First-principles data

Formula & Symmetry & Case & Theory & Remark & Result & lab value \\
\hline
Mo2FeNi & P4/mmm & - & r²SCAN & - & ρ × λ (worst axis) 8.64 ×10⁻¹⁶ Ω m²; spin polarization P of the electric current -11 % & - \\
Ba4Au3Al & Pmm2 & - & r²SCAN & - & unscreened Drude plasma energy 2.81 eV; unscreened plasma energy (minimum over polarisation directions) 1.62 eV; lowest volume plasmon energy E$_{p}$ 7.45 eV; Q$_{LSP}$ (−ε′/ε″) at 633 nm 0.58; total solar absorptance of an opaque surface 45 %; visible light transmission (VLT) through a 10 nm film 52 % & - \\
Fm-3m BaO(100) on P42/mnm SnO2(100) & - & - & r2SCAN+rVV10 & - & separation work 0.64 J m-2; minimum interfacial distance 2.86 angstrom; interface dipole potential -2.53 eV & - \\
trigonal CsCu$_{3}$O$_{2}$ & P$\bar{3}$m1, #164 & - & HSE & - & average volume per atom 22.6 Å³/atom & volume 21.65 Å³/atom (diffraction) \\
tetragonal Mn$_{3}$Pt$_{2}$ & P4/mmm, #123 & uniaxially strained by -1% along [100] & PBEsol+DMFT & not the ground state & largest paramagnetic-state d-shell local moment at long times 3.840 μB; max. d-shell μ$_{inst}$ 3.957 μB & - \\
orthorhombic RuRh$_{6}$Pt$_{5}$ & Immm, #71 & - & r²SCAN & - & imaginary dielectric function ε$_{2}$ (interband only) at 0.5 eV 227; imaginary dielectric function ε$_{2}$ (interband only) at 0.75 eV 102; imaginary dielectric function ε$_{2}$ (interband only) at 1 eV 65; imaginary dielectric function ε$_{2}$ (interband only) at 1.25 eV 49; imaginary dielectric function ε$_{2}$ (interband only) at 1.5 eV 41; imaginary dielectric function ε$_{2}$ (interband only) at 2 eV 27 & - \\
rhombohedral MgMnSe$_{2}$ & R3m, #160 & at 300 kelvin & r2SCAN+rVV10 & - & upper cut-off frequency enclosing 50% of the integrated spectral thermal conductivity κ(ω) for 100 nm grains 57 cm^-1; upper cut-off frequency enclosing 90% of the integrated spectral thermal conductivity κ(ω) for 100 nm grains 108 cm^-1 & - \\
tetragonal LaNb$_{2}$Al$_{4}$ & I4/mmm, #139 & - & r²SCAN & - & wavelength at the reflectance minimum 610 nm; minimum reflectance of the dip 47 % & - \\
monoclinic LaPd$_{3}$P$_{2}$ & C2/m, #12 & - & r²SCAN & - & plasma frequency 2.31 eV; Fermi-surface rms average of v$_{F}$ 2.92 ×10⁵ m/s; resistivity–mean free path product (ρλ) 28.7 ×10⁻¹⁶ Ω m²; min. plasma freq. 1.83 eV; largest principal plasma frequency 2.66 eV; figure of merit ρλ along the optimal transport axis 22.8 ×10⁻¹⁶ Ω m² & - \\
monoclinic Sc$_{2}$WRuC$_{3}$ & Cm, #8 & - & r²SCAN & - & EFG tensor eigenvalue V$_{zz}$ for W -39.9 ×10²¹ V/m²; asymmetry parameter η of the W EFG tensor 0.28; EFG tensor eigenvalue V$_{zz}$ for Ru -8.59 ×10²¹ V/m²; asymmetry parameter η of the Ru EFG tensor 0.51; absolute value of the nuclear quadrupole coupling constant of ruthenium 95.5 MHz; maximum ruthenium nuclear quadrupole resonance (NQR) frequency 27.4 MHz & - \\
MgRh4Zn2Si & P4/mmm & - & r²SCAN & - & Rh 4d partial density of states at the Fermi level per eV per Rh atom 0.39; Zn 3d partial density of states at the Fermi level per eV per Zn atom 0.014; Si 3p partial density of states at the Fermi level per eV per Si atom 0.16 & - \\
akimotoite (MgSiO$_{3}$) & - & at 300 kelvin & r²SCAN & - & ω at 50% κ$_{ph}$ accumulation 144 cm^-1; ω at 90% κ$_{ph}$ accumulation 363 cm^-1 & - \\
trigonal Tl$_{2}$TcF$_{6}$ & P$\bar{3}$m1, #164 & - & HSE & - & calculated direct band gap 4.33 eV & - \\
GaN(10$\bar{1}$0) [P6$_{3}$mc]/BiGaO$_{3}$(100) [Pcca] junction, fit 2 & - & - & r2SCAN+rVV10 & - & separation work 2.03 J m-2; minimum interfacial distance 1.87 angstrom; interface dipole potential 0.823 eV & - \\
trigonal RbAlW$_{2}$O$_{8}$ & P$\bar{3}$m1, #164 & - & r²SCAN & - & hole effective mass in the ab plane 2.6 m₀; effective mass of holes in the c direction 4.6 m₀ & - \\
Im-3m K(111) on R-3 SbI3(0001) & - & - & r2SCAN+rVV10 & this method failed a lab check: work of separation & separation work 1.47 J m-2 & - \\
monoclinic Pb$_{2}$HgS$_{3}$ & C2/m, #12 & - & r2SCAN+rVV10 & - & number of electrons in occupied 6s states per Pb atom 1.9; Pb 6s-band center vs. VBM (occupied states) -7.21 eV; number of electrons in occupied 6p states per Pb atom 1.5; number of electrons in occupied 5d states per Hg atom 9.9; Hg 5d-band center vs. VBM (occupied states) -6.64 eV; number of electrons in occupied 3p states per S atom 4.8 & - \\
tetragonal Sc$_{2}$WO$_{6}$ & P4$_{2}$/mnm, #136 & - & r²SCAN & - & √⟨u²⟩ per Cartesian component for Sc at 0 K 0.042 angstrom; √⟨u²⟩ per Cartesian component for W at 0 K 0.027 angstrom; √⟨u²⟩ per Cartesian component for O at 0 K 0.055 angstrom & - \\
LaIrCuGa5 & Imm2 & - & r²SCAN & - & DOS at the Fermi level (SOC included) 0.35 per eV per atom & - \\
rhombohedral Al$_{3}$O$_{3}$N & R$\bar{3}$m, #166 & - & r²SCAN & - & ρ$_{calc}$ 3.74 g cm⁻³; E$_{hull}$ (compound itself excluded from the hull) 58 meV per atom; cohesive energy 6.21 eV per atom & Al3O3N (cubic, Fd-3m): density 3.78 g/cm³ (calculated from lattice parameter) \\
3R-MoSe$_{2}$ & - & +1.2% isotropic strain within the (0001) plane & DD-RSH-CAM & - & calculated E$_{g}$ 1.22 eV & MoSe2 (R3m): optical gap 1.54 eV (nanostructure, 1 layer, photoluminescence) \\
monoclinic Y$_{2}$BiGaS$_{6}$ & P2$_{1}$/m, #11 & - & r2SCAN+rVV10 shifted to the HSE06 gap & - & long-wavelength refractive index 2.52; high-frequency relative permittivity 6.34; refractive index n (λ = 589 nm) 2.70; double refraction at long wavelengths 0.122; Δn at 589 nm 0.145; constringence 10 & - \\
CdHg6Se7 & R3m & - & AM05 & doubtful: it includes the strain energy of another functional's geometry & heat of formation -0.34 eV per atom & - \\
orthorhombic Y$_{5}$C$_{3}$P & Pbam, #55 & - & r²SCAN & - & ρ$_{calc}$ 4.87 g cm⁻³; E$_{hull}$ (compound itself excluded from the hull) 12 meV per atom; cohesive energy 5.95 eV per atom; density of states at the Fermi level 0.02 per eV per atom & - \\